Simulation summary

monoclinic NaLiAs2Se4 (Cm) (-2% axial strain in the [010] direction) was studied in HSE, where its theoretical band gap equals 0.85 eV.
Within DFT-LDA, the (110) surface of diamond-cubic Ge (Fd-3m) (10.1 Å film, hydrogen-capped) is found to have a theoretical band gap of 0.63 eV.
w-aluminum nitride was studied in HSE, where its theoretical band gap equals 5.54 eV. Experiment gives it a band gap of 6.02 eV.
hexagonal Cs3Au3As2 (P6_3mc) was studied in HSE, where its theoretical band gap equals 1.65 eV.
Within PBE+D3(BJ), orthorhombic Rb2HgO2 (Fmmm) is found to have a theoretical band gap of 2.24 eV.
trigonal CaZn2As2 (P-3m1) (at 2 gigapascals) was studied in WC, where its theoretical band gap equals 0.47 eV.
triclinic SrTiCl6 (P-1) was studied in HSE, where its theoretical band gap equals 3.54 eV.
Within PBE0, Al4AsP3 (P-43m) is found to have a theoretical band gap of 2.74 eV.
Within HSE, the (110) surface of chalcopyrite CuInSe2 (I-42d) (10.2 Å film) is found to have a theoretical band gap of 1.47 eV. Experimentally, bulk CuInSe2 (chalcopyrite, I-42d) has a band gap of 1.04 eV (single crystal, 300 K, spectroscopic ellipsometry).
Ti2O3(OH)2·2H2O (C2/m) was studied in HSE, where its theoretical band gap equals 4.40 eV.
Within HSE, tetragonal ordered Rb0.5Na1.5O (P4/nmm) is found to have a theoretical band gap of 3.34 eV.
Within r2SCAN+rVV10, perovskite potassium zinc fluoride is found to have a theoretical band gap of 4.62 eV.
Within r²SCAN, monoclinic AcThB2C2 (C2/m) is found to have a theoretical band gap of 0.00 eV.
trigonal HfGe2O6 (P-31m) was studied in HSE, where its theoretical band gap equals 5.88 eV.
AlIn3N4 (P3m1) was studied in RPBE, where its theoretical band gap equals 0.31 eV.
Within an optimally tuned hybrid with spin-orbit coupling, trigonal Au7P10I (P-31m) is found to have a theoretical band gap of 0.97 eV.
Within HSE, Cs2KGaF6 (Fm-3m) is found to have a theoretical band gap of 8.67 eV.
Within HSE, tetragonal ordered Ga0.75Al0.25Sb (I-42m) is found to have a theoretical band gap of 1.06 eV.
Within HSE, trigonal ordered Sc0.5Al0.5N (P3m1) is found to have a theoretical band gap of 4.57 eV.
cubic beryllium chloride (BeCl2) (I-43m) was studied in DD-RSH-CAM, where its theoretical band gap equals 12.27 eV.
An ultrathin sheet of monoclinic NbS2Cl2 (C2/m) (thickness 1 layer) was studied in PBE0@PBE, where its theoretical band gap equals 3.28 eV. In the lab, bulk NbS2Cl2 (C2/m) shows a band gap of 1.89 eV (single crystal, 298 K, indirect, optical absorption).
Within HSE, trigonal Rb2LiGaF6 (P-3m1) is found to have a theoretical band gap of 8.74 eV.
Within GW (G₀W₀@PBEsol), rhombohedral SnCN2 (R-3m) is found to have a theoretical band gap of 0.92 eV.
Bi2PoTe2 (R-3m) was studied in r2SCAN+D4, where its theoretical band gap equals 0.44 eV.